DFT results

cesium vanadium molybdenum fluoride (CsVMoF₆) in Imma by r2SCAN+U shifted to the HSE06 gap -> calculated absorption onset energy minus bandgap 0.78 eV, lowest photon energy with direct absorption coefficient α_dir ≥ 10 μm⁻¹ 3.88 eV, direct contribution to the absorption coefficient at 589 nm 0.00 per μm, ideal solar cell efficiency η (thickness L = 0.5 μm, direct absorption) 4.7 %
monoclinic Ga₂O₃(100) with a zircon-type CaCrO₄(101) overlayer by r2SCAN+rVV10 -> interfacial work of separation 0.71 J m⁻², shortest nearest-neighbor distance across the interface 2.06 Å, interface dipole potential step ΔV -1.18 eV
intermetallic LaRhAuSn₂ in P4/nmm by r2SCAN meta-GGA -> CIE 1976 lightness 75, CIE a* -2, CIELAB yellow-blue coordinate b* 7, CIELAB chroma C* 7
intermetallic VPt₂Al₄ in R-3m by r2SCAN meta-GGA -> magnetic moment at the V site 2.15 Bohr magnetons, magnetic moment at the Pt site 0.06 Bohr magnetons
Ag₂HgS₂SnTe₂ in Fmm2, free carriers (electrons) by r2SCAN + SOC (remark: The undoped crystal's own electrons and holes change the coefficient by 10 μV/K or more up to 10¹⁸ per cm³ at 300 K, up to 10¹⁹ at 600 K and up to 10²⁰ at 900 K, and the second set's often at heavier doping and lower temperature too. Those values hang on the overlap, and on giving electrons and holes the same relaxation time. r2SCAN can close a real gap. HSE06 gives these bands a gap of 0.29 eV) -> maximum PF/τ at room temperature 2.3 ×10¹⁰ W/(m K² s), maximum PF/τ at 600 K 8.9 ×10¹⁰ W/(m K² s), maximum PF/τ at 900 K 19 ×10¹⁰ W/(m K² s)
barium gold gallium nitride (Ba₂AuGaN) in P2₁/m by r2SCAN+rVV10 -> zz component of the Ga electric-field-gradient tensor in its principal axis system -17.5 ×10²¹ V/m², EFG asymmetry (Ga) 0.42, magnitude of the Ga quadrupole coupling constant 72.5 MHz, highest ν_NQR(Ga) 37.3 MHz, zz component of the N electric-field-gradient tensor in its principal axis system -0.88 ×10²¹ V/m², EFG asymmetry (N) 0.71
ErAgS2 in I41md by r2SCAN meta-GGA (remark: 4f levels left out) -> ΔE_hull 18 meV per atom, calculated density 6.56 g/cm^3
chromium phosphide (CrP₄) in C2/c by DFT-LDA -> net spin moment 0.00 μB/atom
Fe₂O₁₄P₄Pd in P2₁/c by HSE06 hybrid DFT -> calculated direct band gap 3.37 eV
LaNi6Ge4 in P-6m2, As substituting for Ge (9-fold site), 1 in 12 by DFT (PBEsol) -> ΔE_sub 0.00 eV
intermetallic V₃Cr in Immm by r2SCAN meta-GGA -> lowest optical phonon frequency at Γ (imaginary shown as negative) 232.4 cm^-1
Si₀.₈₃Al₀.₁₇O₁.₉₁₅ glass by r2SCAN+rVV10 (remark: a learned potential made the glass) -> mass density (ρ) 2.30 g/cm^3
C₁₄H₁₅N₃OS₂ in P-1 by r2SCAN+rVV10 -> ΔE_hull 184 meV per atom, energy of cohesion 4.85 eV atom⁻¹, calculated density 1.52 g/cm^3
Zr3NbIn2C2 in P3m1 by r2SCAN+rVV10 -> DOS near EF (about ±0.2 eV) 0.340 states/eV per atom
C₁₂H₁₄N₂O₆P₂Zn in P-1 by r2SCAN+rVV10 -> 44 component of the elastic stiffness tensor in Voigt notation 11.7 GPa, 55 component of the elastic stiffness tensor in Voigt notation 19.3 GPa, 66 component of the elastic stiffness tensor in Voigt notation 15.2 GPa, 14 component of the elastic stiffness tensor in Voigt notation -3.0 GPa, 15 component of the elastic stiffness tensor in Voigt notation -3.4 GPa, 16 component of the elastic stiffness tensor in Voigt notation 0.8 GPa
intermetallic Pu₂Rh₂In in P4/mbm by HSE06 hybrid DFT -> DOS near EF (about ±0.2 eV) 0.362 states/eV per atom, near-EF spin polarization -2.52 %, largest local magnetic moment (spin contribution) 4.680 Bohr magnetons
chromium molybdenum oxide (Cr₁₄MoO₂₄) in P-1 by r2SCAN+U shifted to the HSE06 gap -> calculated absorption onset energy minus bandgap 0.07 eV, lowest photon energy with direct absorption coefficient α_dir ≥ 10 μm⁻¹ 4.22 eV, direct contribution to the absorption coefficient at 589 nm 2.2 per μm, ideal solar cell efficiency η (thickness L = 0.5 μm, direct absorption) 19.6 %
BrCl₄PuTl₂ in R-3m by r2SCAN+rVV10 -> ΔE_hull 59 meV per atom, energy of cohesion 3.66 eV atom⁻¹, calculated density 5.94 g/cm^3
Cr2NiPt9 in P4/mmm by r2SCAN meta-GGA -> g(EF) 1.24 per eV per atom
intermetallic Ba₂MgIn₆ in P-3m1 by r2SCAN meta-GGA -> formation energy from the elements -0.47 eV atom⁻¹
intermetallic Sc₅Sn₃ in P6₃/mcm by DFT (PBEsol) -> a 8.350 Å, length of lattice vector c 6.009 Å [observed: a = 8.35, c = 6.055 Å (diffraction)]
antiperovskite AlCLu₃ by DFT (PBEsol) -> mean atomic volume 20.5 Å³/atom
PbLuCuSe3 in Cmcm by r2SCAN shifted to the HSE06 gap -> n(0) 3.08, optical permittivity ε_opt 9.52, n at 589 nm 3.57, Δn (long-wavelength limit) 0.129, Δn at 589 nm 0.230, lowest photon energy with direct absorption coefficient α_dir ≥ 1 μm⁻¹ 2.20 eV
Pd7Cu4Zn in P-3m1 by r2SCAN meta-GGA -> avg. Im ε_inter for λ from 800 to 2500 nm 44